DFT results

According to DFT (r2SCAN), Mn2C (I4/mcm, tetragonal) (remark: doubtful) has an E_f of 0.27 eV/atom. According to hybrid DFT (HSE06), a Ti-for-Hf substitution in amorphous Hf0.3333O0.6667 (averaged over sites) (remark: this method missed its lab check; a learned potential made the glass) has a vertical charge transition level above the VBM, charge -2 to -1 of 4.19 eV and an energy separation from the vertical -2 → -1 level up to the conduction band edge of 1.43 eV. According to r²SCAN+rVV10, SO3 (Ama2, orthorhombic) has an electron band mass of 0.75 mₑ. According to DFT (r2SCAN), LaPtGa (Pnma, orthorhombic) has a second-order elastic constant C11 of 127 GPa, a second-order elastic constant C12 of 71.8 GPa, a second-order elastic constant C13 of 78.2 GPa, a second-order elastic constant C22 of 154 GPa, a second-order elastic constant C23 of 102 GPa and a second-order elastic constant C33 of 129 GPa. At the r²SCAN+rVV10 level, Ag3SbTe3 (R-3, rhombohedral) shows a zz component of the Te electric-field-gradient tensor in its principal axis system of -17.2 ×10²¹ V/m² and a quadrupole asymmetry parameter for tellurium of 0.23. At the hybrid DFT (HSE06) level, Rb2Al2O(BO3)2 (P21/c) shows a calculated electronic band gap of 6.04 eV. At the r²SCAN+rVV10 level, the face-centered cubic Ag(100)/cubic KHgF3(100) interface shows a shortest film–substrate distance of 2.21 angstrom and an interface dipole potential step ΔV of -1.32 eV. At the r²SCAN+SOC level, Ta2PdS6 (C2/m, monoclinic) (remark: The undoped crystal's own electrons and holes change the coefficient by 10 μV/K or more up to 10²⁰ per cm³ at 300 K, up to 10²⁰ at 600 K and up to 10²⁰ at 900 K, and the second set's often at heavier doping and lower temperature too. Those values, of which some even have their sign reversed, hang on the overlap, and on giving electrons and holes the same relaxation time. r2SCAN can close a real gap. HSE06 gives these bands a gap of 0.32 eV) shows a smallest principal value of intrinsic σ/τ at 300 K of 0.43 ×10¹⁸ per Ω m s, a smallest principal value of intrinsic σ/τ at 600 K of 0.71 ×10¹⁸ per Ω m s and a smallest principal value of intrinsic σ/τ at 900 K of 0.96 ×10¹⁸ per Ω m s. According to rVV10, Na2O2 (P-62m, hexagonal) has an atomic volume of 12.5 Å^3/atom. When it is measured, the volume is 12.48 Å³/atom (diffraction). According to hybrid DFT (HSE06), Ce4PaO10 (I4/mmm, tetragonal) has a highest Ce on-site moment magnitude within atom-centered spheres of 0.48 μ_B. At the DFT (r2SCAN) level, LaPt2AlSi (P4/nmm) shows a hyperbolic bandwidth of 0.00 eV and an average interband ε₂ between 800 and 2500 nm of 35. At the DFT (r2SCAN) level, Sr2PdGe3 (Fmmm, orthorhombic) shows an average interband ε₂ between 800 and 2500 nm of 17.